Computed values

Within r2SCAN and r2SCAN+rVV10, zincblende magnesium selenide is found to have an electronic permittivity of 4.24, an ionic permittivity of 2.37, a refractive index of 2.06, a birefringence of 0.000, a reflectance below the gap of 0.120 and an electronic polarisability of 6.46 Å³ per formula unit. Experiment gives MgSe (phase not stated) a refractive index of 2.44 (at 589 nm). Experiment gives MgSe (rock salt, Fm-3m) an electronic permittivity of 5.9.
Ba₂Zn₃F₁₀ (#12) was studied in HSE06 hybrid DFT, where its electronic permittivity equals 2.37, its refractive index equals 1.54, its birefringence equals 0.012, its reflectance below the gap equals 0.045 and its electronic polarisability equals 15.3 Å³ per formula unit.
Within HSE06 hybrid DFT, Ti₃Ni₄Bi₂Sb₂ (#121) is found to have an electronic permittivity of 20.5, a refractive index of 4.52, a birefringence of 0.041, a reflectance below the gap of 0.407 and an electronic polarisability of 43.1 Å³ per formula unit.
Within PBEsol+U, on the structure from r2SCAN, Ba3Sc2IrO9 (Immm) is found to have an electronic permittivity of 8.21.
Within HSE06 hybrid DFT, CuCo₂(PO₄)₂ (#2) is found to have an electronic permittivity of 3.17, a refractive index of 1.78, a birefringence of 0.109, a reflectance below the gap of 0.079 and an electronic polarisability of 14.5 Å³ per formula unit.
Within HSE06 hybrid DFT, Ruddlesden–Popper Sr3Ti2O7 (I4/mmm) is found to have an electronic permittivity of 4.50, a refractive index of 2.12, a birefringence of 0.026, a reflectance below the gap of 0.129 and an electronic polarisability of 19.9 Å³ per formula unit. As measured, it has an electronic permittivity of 4.7 (powder, infrared reflectivity fit).
Within r2SCAN meta-GGA, Ca₂InAlO₅ (#36) is found to have an electronic permittivity of 3.61, an ionic permittivity of 10.6, a refractive index of 1.90, a birefringence of 0.056, a reflectance below the gap of 0.096 and an electronic polarisability of 12.1 Å³ per formula unit.
Within HSE06 hybrid DFT, orthorhombic lithium manganese dioxide is found to have an electronic permittivity of 4.33, a refractive index of 2.08, a birefringence of 0.380, a reflectance below the gap of 0.123 and an electronic polarisability of 4.62 Å³ per formula unit.
Within r2SCAN and r2SCAN+rVV10, Ag2MoO2F4 (C2/m) (remark: has imaginary modes) is found to have an electronic permittivity of 4.39, a refractive index of 2.10, a birefringence of 0.605, a reflectance below the gap of 0.125, an electronic polarisability of 15.0 Å³ per formula unit and a highest polar longitudinal frequency of 862 cm-1.
In₂GaF₅ (#123) was studied in HSE06 hybrid DFT, where its electronic permittivity equals 2.94, its refractive index equals 1.72, its birefringence equals 0.077, its reflectance below the gap equals 0.069 and its electronic polarisability equals 13.9 Å³ per formula unit.
Within r2SCAN meta-GGA, Li₂MgBr₄ (#65) is found to have an electronic permittivity of 3.15, an ionic permittivity of 6.72, a refractive index of 1.77, a birefringence of 0.034, a reflectance below the gap of 0.078 and an electronic polarisability of 16.5 Å³ per formula unit.
MgRu₂O₆ (#162) was studied in r2SCAN and HSE06, where its electronic permittivity equals 7.75, its ionic permittivity equals 19.8, its refractive index equals 2.78, its birefringence equals 0.997, its reflectance below the gap equals 0.222 and its electronic polarisability equals 16.3 Å³ per formula unit.
VSi2O6 (C2/c) was studied in HSE06 hybrid DFT, where its electronic permittivity equals 3.53, its refractive index equals 1.88, its birefringence equals 0.110, its reflectance below the gap equals 0.093 and its electronic polarisability equals 11.2 Å³ per formula unit.
Ba₂SiP₂ (#14) was studied in r2SCAN and r2SCAN+rVV10, where its electronic permittivity equals 8.91, its ionic permittivity equals 7.17, its refractive index equals 2.98, its birefringence equals 0.310, its reflectance below the gap equals 0.248 and its electronic polarisability equals 25.0 Å³ per formula unit.
Within r2SCAN meta-GGA, ZnMo₂O₇ (#4) is found to have an electronic permittivity of 3.13, an ionic permittivity of 3.98, a refractive index of 1.77, a birefringence of 0.104, a reflectance below the gap of 0.077 and an electronic polarisability of 17.9 Å³ per formula unit.
Ba4OF6 (P42/nmc) was studied in r2SCAN meta-GGA, where its electronic permittivity equals 2.42, its ionic permittivity equals 5.67, its refractive index equals 1.56, its birefringence equals 0.016, its reflectance below the gap equals 0.047 and its electronic polarisability equals 18.2 Å³ per formula unit.
Within r2SCAN meta-GGA, MgAgP (#216) is found to have an electronic permittivity of 11.8, an ionic permittivity of 8.43, a refractive index of 3.44, a birefringence of 0.000, a reflectance below the gap of 0.302 and an electronic polarisability of 10.6 Å³ per formula unit.
barium vanadium trisulfide (#9) was studied in r2SCAN and HSE06, where its electronic permittivity equals 6.50, its ionic permittivity equals 9.22, its refractive index equals 2.55, its birefringence equals 0.366, its reflectance below the gap equals 0.190 and its electronic polarisability equals 18.3 Å³ per formula unit.
Within r2SCAN meta-GGA, TlCu₃S₂ (#12) (remark: has imaginary modes) is found to have an electronic permittivity of 11.5, a refractive index of 3.39, a birefringence of 0.216, a reflectance below the gap of 0.296, an electronic polarisability of 20.0 Å³ per formula unit and a highest polar longitudinal frequency of 316 cm-1.
Within HSE06 hybrid DFT, SrBi₂O₆ (#162) is found to have an electronic permittivity of 3.83, a refractive index of 1.96, a birefringence of 0.308, a reflectance below the gap of 0.105 and an electronic polarisability of 16.7 Å³ per formula unit.
BiInTe (#62) was studied in r2SCAN and r2SCAN+rVV10, where its electronic permittivity equals 14.5, its ionic permittivity equals 3.83, its refractive index equals 3.80, its birefringence equals 0.652, its reflectance below the gap equals 0.341 and its electronic polarisability equals 20.2 Å³ per formula unit.
Within HSE06 hybrid DFT, alabandite (manganous sulfide) is found to have an electronic permittivity of 7.02, a refractive index of 2.65, a birefringence of 0.000, a reflectance below the gap of 0.204 and an electronic polarisability of 5.50 Å³ per formula unit. As measured, MnS (Fm-3m) has an electronic permittivity of 6.2 (α) and a refractive index of 2.7 (at 589 nm, 298 K).
BiAlBr6 (P-1) was studied in HSE06 hybrid DFT, where its electronic permittivity equals 3.78, its refractive index equals 1.94, its birefringence equals 0.141, its reflectance below the gap equals 0.103 and its electronic polarisability equals 29.9 Å³ per formula unit.
AgBi₂O₃F (#11) was studied in HSE06 hybrid DFT, where its electronic permittivity equals 5.01, its refractive index equals 2.24, its birefringence equals 0.235, its reflectance below the gap equals 0.146 and its electronic polarisability equals 15.3 Å³ per formula unit.